[r2SCAN meta-GGA] MnTi6S12 (C2/m): 3d-projected local density of states at the Fermi level per eV per manganese atom = 0.23, 3d-projected local density of states at the Fermi level per eV per titanium atom = 0.93, 3p-projected local density of states at the Fermi level per eV per sulfur atom = 0.085
[r2SCAN+rVV10] C16H10BrNO2 (P-1): ΔHf = -0.08 eV per atom
[r2SCAN meta-GGA] Ba4CoI2O12 (R-3m): mean atomic volume = 14.1 A^3/atom
[r2SCAN+U] CuMgMn3O8 (Cm) (remark: without LO-TO splitting): highest Γ-point phonon frequency = 690 1/cm
[r2SCAN meta-GGA] Ag5BS4 (Pmmn): D(EF) = 0.013 per eV per atom
[r2SCAN+U+rVV10] MnNbCl6 (C2/c): Weiss constant θ = -9.1 K
[DD-RSH-CAM] inverse spinel Mg2SnO4 (Imma), hydrogen at an interstitial site (H_{i}) (remark: further charges may be stable): transition level (1-/1+) above Ev = 5.87 eV, transition level (1-/1+) below Ec = 0.34 eV
[HSEsol+SOC] CoAl7 (P2/m): N(E) within ~0.2 eV of EF = 0.322 states/eV per atom
[r2SCAN+U] Ni2Te3O8 (C2/c), 300 K: median mean free path (MFP) of heat-conducting phonons = 37 nm, median speed of heat-carrying phonons = 2.3 km/s, median τph (heat carriers) = 15 ps
[HSE06 hybrid DFT] Cu2NiSnSe4 (C2): theoretical Eg = 0.64 eV [lab value: Cu2NiSnSe4 (I-4): band gap 1.1 eV (powder, diffuse reflectance)]
[G₀W₀@r2SCAN] MnPSe3 (R-3), using the r2SCAN-rVV10 relaxed structure: theoretical smallest direct gap = 2.68 eV [lab value: optical gap 2.27 eV (at an unstated temperature, by optical absorption)]
[r2SCAN meta-GGA] SrZr(BO3)2 (R-3), at 300 K: upper cut-off frequency enclosing 50% of the integrated spectral thermal conductivity κ(ω) for 100 nm grains = 77 1/cm, upper cut-off frequency enclosing 90% of the integrated spectral thermal conductivity κ(ω) for 100 nm grains = 201 1/cm
[MACE-MPA-0 (machine-learned potential)] WMoO6 (R3m), at 8 GPa: wavenumber of the lowest-lying optical phonon at the Brillouin zone centre (negative if imaginary) = -112.4 1/cm
[r2SCAN shifted to the HSE06 gap with spin–orbit coupling] SrLaBi2S6 (P21/c): theoretical absorption onset energy minus bandgap = 0.53 eV, energy at which direct absorption first reaches 10 per micrometre = 2.22 eV, optical absorption coefficient for vertical transitions at a wavelength of 589 nm = 8.9 per μm, ideal PCE at 0.5 μm absorber thickness (direct transitions only) = 17.3 %
[DFT-LDA] Cu2SnSeS2 (Cc): mean atomic volume = 20.4 A^3/atom
[r2SCAN meta-GGA] SrGa2P2 (P2/m): incompressibility = 64 GPa
[r2SCAN meta-GGA] Y2CuSn4 (Amm2): shortest Cu–Sn bond length = 2.47 Å, nearest-neighbour spacing d(Sn–Sn) = 2.85 Å, shortest Y–Sn bond length = 3.17 Å
[r2SCAN meta-GGA] Pd2In (C2/m): Pd 4d electron count per atom (filled states) = 9.4, occupied Pd 4d band center relative to the Fermi level = -2.89 eV, In 5s electron count per atom (filled states) = 1.1, occupied In 5s band center relative to the Fermi level = -6.23 eV, In 5p electron count per atom (filled states) = 1.9, occupied In 5p band center relative to the Fermi level = -3.77 eV
[PET-OMat-S (machine-learned potential)] AgInSn2 (P4/mmm): elastic tensor component C44 = 21.39 GPa, Poisson's ratio νH in the Hill approximation = 0.296, polycrystalline longitudinal elastic wave velocity vl = 3.002 km/s, transverse sound velocity vt of the polycrystalline aggregate = 1.617 km/s, θD from elastic constants = 184.0 K
[r2SCAN meta-GGA] Sr3Y(BO3)3 (R-3), at 300 K: κL,a = 0.99 W m-1 K-1, b-axis lattice thermal conductivity = 0.99 W m-1 K-1, phonon thermal conductivity parallel to c = 1.3 W m-1 K-1 [lab value: thermal conductivity 1.4 W/(m K) (undoped host)]
[r2SCAN+rVV10] TaI4 (P-1): formation energy relative to the convex hull = 10 meV atom⁻¹, cohesive energy of the solid = 3.35 eV per atom, crystal density = 5.94 g/cm3, formation energy E_f calculated with spin–orbit coupling (SOC) = -0.513 eV per atom
[r2SCAN meta-GGA] Mn22AlC6 (Fm-3m): Vzz(Al) = -0.09 ×10²¹ V/m², asymmetry parameter η of the Al EFG tensor = 0.00, size of the Al NMR quadrupolar coupling CQ = 0.310 MHz, highest ν_NQR(Al) = 0.093 MHz, Vzz(C) = 0.81 ×10²¹ V/m², asymmetry parameter η of the C EFG tensor = 0.38
[r2SCAN+rVV10] AgTaO(SeO3)2 (Cmcm): hole effective mass along b = 4.6 m0, hole effective mass along the c axis = 5.2 m0
[r2SCAN meta-GGA] CaLuSeS (R3m): wavenumber of the lowest-lying optical phonon at the Brillouin zone centre (negative if imaginary) = 134.2 1/cm